Simulation summary

Q: What does r2SCAN+rVV10 give for RbAgScCl6 (space group C2)?
A: The zz component of the Rb electric-field-gradient tensor in its principal axis system is -2.14 ×10²¹ V/m², the quadrupole asymmetry parameter for rubidium is 0.19, the magnitude of e²qQ/h at the Rb site is 6.91 MHz, the highest-frequency Rb NQR line is 3.47 MHz, the zz component of the Ag electric-field-gradient tensor in its principal axis system is -9.41 ×10²¹ V/m² and the quadrupole asymmetry parameter for silver is 0.12.

Q: What does r2SCAN give for Zr3N2 (space group R-3c)?
A: The enthalpy of formation is -1.6 eV/atom.

Q: What does r2SCAN shifted to the HSE06 gap give for BaTaO2N (space group P4/mmm)?
A: The refractive index for 589 nm light polarised normal to the c axis is 2.57 and the refractive index at 589 nm for light polarized along c is 4.10.

Q: What does r2SCAN give for HfTi2IrAu2Al3 (space group Amm2)?
A: The elastic shear modulus is 67.1 GPa, the Young's modulus E is 176 GPa, the Poisson ratio is 0.31, the ρ_calc is 10.3 g/cm³, the K is 155 GPa and the universal anisotropy index (5G_V/GR + KV/KR − 6) is 0.49.

Q: What does r2SCAN+U give for Rb3CaNp2O9 (space group P3m1)?
A: The opposite-spin valence band edge below the VBM is 0.00 eV and the energy separation between the spin-up and spin-down conduction band minima is 0.06 eV.

Task: estimate the DD-r2SCANH result for BeZnSe2 (space group P-4m2).
Answer: calculated bandgap energy 3.9 eV

Q: What does r2SCAN give for ZrAg4 (space group I4/m)?
A: The imaginary part of the interband dielectric function at 3 eV is 11 and the imaginary part of the interband dielectric function at 5 eV is 7.5.

Task: estimate the r2SCAN result for the (021) face of K2TeOF4 (space group Cmcm) (top layer K, then KOF2, from the bulk band edges).
Answer: surface IP 6.3 eV

Q: What does r2SCAN+U give for LuTiO3 (space group Pnma)?
A: The elastic shear modulus is 75 GPa and the Young's modulus E is 199 GPa.

Task: estimate the r2SCAN result for Ag5Au4Sb (space group P-1).
Answer: density of states at the Fermi level 0.24 per eV per atom

Q: What does r2SCAN give for CrB-type NbB?
A: The high-energy cut-off of the phonon spectrum is 82 meV.

Q: What does r2SCAN give for La3NiGeS7 (space group P1)?
A: The VB1–VB2 splitting in the spin channel of the VBM is 0.01 eV.

Q: What does r2SCAN give for MgRhPdSn (space group F-43m)?
A: The Mg–Rh nearest-neighbor distance is 2.76 Å, the Pd–Sn nearest-neighbor distance is 2.76 Å and the Rh–Sn nearest-neighbor distance is 2.76 Å.

Task: estimate the HSE06 result for LiZr2N3 (space group Cmcm).
Answer: calculated minimum direct energy gap 1.35 eV, ρ_calc 4.67 g/cm³ and energy relative to the most stable decomposition products 110 meV per atom

Q: What does r2SCAN give for Fe3Sn (space group Pmmn)?
A: The unscreened plasma frequency is 5.10 eV, the rms band velocity at the Fermi level is 5.56 ×10⁵ m/s, the ρ·λ is 13.9 ×10⁻¹⁶ Ω m², the minimum plasma frequency is 4.75 eV, the largest principal plasma frequency is 5.57 eV and the figure of merit ρλ along the optimal transport axis is 11.6 ×10⁻¹⁶ Ω m².

Q: What does r2SCAN give for Y2NbRu3 (space group Cmmm)?
A: The wavelength of the dip in R(λ) is 450 nm and the minimum reflectance of the dip is 50 %.

Task: estimate the r2SCAN result for MgRuSi4 (space group I4/mcm).
Answer: mean Bader atomic volume of magnesium 5.4 Å^3, mean Bader atomic volume of ruthenium 18.6 Å^3 and mean Bader atomic volume of silicon 17.2 Å^3

Q: What does r2SCAN give for Mg2ZnO3 (space group P-3m1)?
A: The band-gap shift per unit pressure is 41.9 meV/GPa, the calculated volumetric deformation potential of the energy gap is -7.33 eV, the calculated hydrostatic deformation potential of the lowest direct gap (dE/d ln V) is -7.39 eV and the K is 175 GPa.

Measurements on TlBS3 (P21/c) find a volume of 21.44 Å³/atom (diffraction).
Task: estimate the r2SCAN result for TlBS3 (space group P21/c).
Answer: atomic volume 22 Å³ per atom

Task: estimate the HSE06 result for the (001) face of MgAu2F8 (space group P21/c) (top layer F, then F and Au, from the bulk band edges).
Answer: conduction band minimum below the vacuum level 6.3 eV

Experiment gives TiS3 (P21/m) a density of 3.25 g/cm³ (x-ray).
Q: What does r2SCAN+rVV10 give for TiS3 (space group P21/m)?
A: The energy above the convex hull is 0.0 meV per atom, the energy of cohesion is 4.70 eV/atom and the ρ_calc is 3.22 g/cm³.

Task: estimate the r2SCAN+rVV10 result for Al2Si4O10(O2) (space group P-1).
Answer: mean Bader atomic volume of aluminum 3.1 Å^3, mean Bader atomic volume of silicon 2.7 Å^3 and mean Bader atomic volume of oxygen 16.1 Å^3

Task: estimate the HSE06 + SOC result for MgCd4Se5 (space group R3m).
Answer: conductivity-to-relaxation-time ratio (undoped, a direction, 900 K) 0.00017 ×10¹⁸ per Ω m s and undoped electrical conductivity over relaxation time along the c axis at 900 K 0.00013 ×10¹⁸ per Ω m s

Task: estimate the r2SCAN+rVV10 result for C13H12N4O2 (space group P21/m).
Answer: mean atoms-in-molecules (AIM) charge on C 0.41 e, mean atoms-in-molecules (AIM) charge on H 0.11 e, mean atoms-in-molecules (AIM) charge on O -1.19 e and mean atoms-in-molecules (AIM) charge on N -1.05 e